Computed values

r2SCAN predicts that Y3GaS6 [Cmc21] (at 300 K) has a wavenumber below which vibrational modes carry 50% of the heat current of 46 1/cm and a wavenumber below which vibrational modes carry 90% of the heat current of 103 1/cm.
PBEsol predicts that Ca6PdBi2 [P-62m] has an electronic density of states near the Fermi level (within about 0.2 eV) of 0.713 states/eV per atom, a shear modulus (VRH average) of 19.94 GPa, a Hill-averaged Young's modulus of 50.67 GPa, a stiffness matrix element C11 of 62.93 GPa, a stiffness matrix element C12 of 24.30 GPa and a stiffness matrix element C13 of 24.33 GPa.
PBEsol gives tetragonal gallium orthovanadate [No. 82] an electron effective mass of 2.34 m_e.
r2SCAN predicts that BaPt3AuGa [P-6m2] has an unscreened intraband plasma energy of 4.50 eV, an unscreened plasma energy (minimum over polarisation directions) of 3.13 eV, a lowest plasmon energy of 11.61 eV, a quasi-static Q_LSPR (−ε1/ε2) at 633 nm of 0.23, a solar absorptance of an opaque sample of 41 % and a daylight transmittance of a 10 nm film of 27 %.
r2SCAN gives monoclinic NpK3Rb2O6 [No. 12] an E(VB) − E(VB−1) of 0.01 eV.
r2SCAN gives tetragonal CuPd14Ti [No. 123] a V/N of 15 Å³/atom.
HSE06 gives Cu on Ga's site in La2CuGaSe5 [Cmc21] (remark: further charges may be stable) a (2−/−) charge transition level above the VBM of 0.73 eV and a (2−/−) charge transition level below the CBM of 0.67 eV.
r2SCAN gives the neutral calcium vacancy in orthorhombic CaCTeO5 [No. 61] (Ca-rich regime) a defect formation energy without geometry optimisation of 12.01 eV and a total moment difference (final − initial) of 2 Bohr magnetons.
r2SCAN+rVV10 predicts that monoclinic C4H14CoN2O6P2 [No. 15] has a first-neighbor distance r(N–H) of 1.06 Å, a first-neighbor distance r(H–C) of 1.09 Å, a first-neighbor distance r(H–P) of 1.41 Å, a first-neighbor distance r(P–O) of 1.53 Å and a first-neighbor distance r(Co–O) of 1.94 Å.
When Gd5Si3 (P63/mcm) is measured, the volume is 25.19 Å³/atom (diffraction). PBE predicts that hexagonal Gd5Si3 [No. 193] has a V/N of 26 Å³/atom.
r2SCAN+rVV10 gives monoclinic SnGe2As3 [No. 12] a shear elastic modulus of 22 GPa and a Young's modulus of 54 GPa.
HSE06 gives the nitrogen vacancy in orthorhombic beryllium silicon nitride (4a (0.08, 0.62, 0.37)) a (2−/−) charge transition level above the VBM of 5.73 eV, a (2−/−) charge transition level below the CBM of 0.77 eV, a (3−/2−) charge transition level above the VBM of 6.30 eV and a (3−/2−) charge transition level below the CBM of 0.20 eV.
r2SCAN predicts that hexagonal Ir3Tm5 [No. 193] has a real part ε1 of the complex permittivity for 633 nm light of -4.5 and an imaginary part of the dielectric function at 633 nm of 25.
r2SCAN gives Ba2SnGeO6 [Pnma] a theoretical density of 5.80 g cm⁻³, a formation energy ΔEcp relative to the most competing phases of 43 meV/atom and a cohesive energy of 5.27 eV/atom.
r2SCAN+rVV10 gives the Mössbauer signal from 121Sb nuclei in cubic AlIn7Sb8 [No. 216] an average isomer shift relative to InSb of 0.61 mm/s.
r2SCAN+rVV10 predicts that triclinic C14H23NOSi [No. 2] has an elastic modulus c45 of 1.7 GPa, an elastic modulus c46 of 0.1 GPa and an elastic modulus c56 of 1.4 GPa.
r2SCAN gives K2Cu3US5 [Cmcm] a copper 3d density of states at the Fermi energy per eV per copper atom of 0.26, a uranium 6d density of states at the Fermi energy per eV per uranium atom of 0.10, a uranium 5f density of states at the Fermi energy per eV per uranium atom of 1.48 and a sulfur 3p density of states at the Fermi energy per eV per sulfur atom of 0.16.
r2SCAN-L gives orthorhombic Ga2Ti [No. 65] (-2.4% [010] uniaxial strain) a calculated bandgap of 0.0 eV.
r2SCAN+rVV10 shifted to the HSE06 gap gives monoclinic PaAc2Cs2Se6 [No. 12] a calculated onset energy in excess of the band gap Eg of 0.03 eV, a threshold energy for direct absorption of 10 per micrometer of 4.45 eV, a coefficient of direct absorption for 589 nm light of 0.00 per μm and a η_max of an ideal 0.5 μm thick solar cell (direct transitions only) of 9.5 %.
r2SCAN + spin-orbit coupling predicts that monoclinic C5H8S2 [No. 14] has a hole-band spin splitting of 0.00 meV, a valence-band spin-splitting coefficient α of 0.00 eV Å, a conduction-electron spin splitting of 0.00 meV and a spin-splitting coefficient α for conduction electrons of 0.00 eV Å.
r2SCAN+rVV10 with HSE06 band edges predicts that a gold interstitial in tetragonal Au2SrS2 [No. 141] has a (3−/2−) charge transition level above the VBM of 2.40 eV and a (3−/2−) charge transition level below the CBM of 0.03 eV.
r2SCAN predicts that tetragonal Al3Pd12Hf [No. 123] has an ωp of 3.59 eV, a square root of the mean-square Fermi velocity of 3.45 ×10⁵ m/s, a product of resistivity and mean free path of 15.6 ×10⁻¹⁶ Ω m², a smallest principal plasma frequency of 2.50 eV, a largest principal plasma frequency of 4.03 eV and a figure of merit ρλ along the optimal transport axis of 13.1 ×10⁻¹⁶ Ω m².
r2SCAN gives orthorhombic Sn4AuNiSr2 [No. 38] a Sn 5p electron count per atom (filled states) of 3.1 and an EF-referenced center of mass of the occupied Sn 5p partial DOS of -2.74 eV.
r2SCAN predicts that BaNiRh2 [R3m] has a shear elastic modulus of 30.3 GPa, a Young's modulus of 81.0 GPa, a transverse contraction ratio of 0.34, a theoretical density of 7.49 g cm⁻³, an incompressibility K of 77.6 GPa and a universal elastic anisotropy (AU) of 7.6.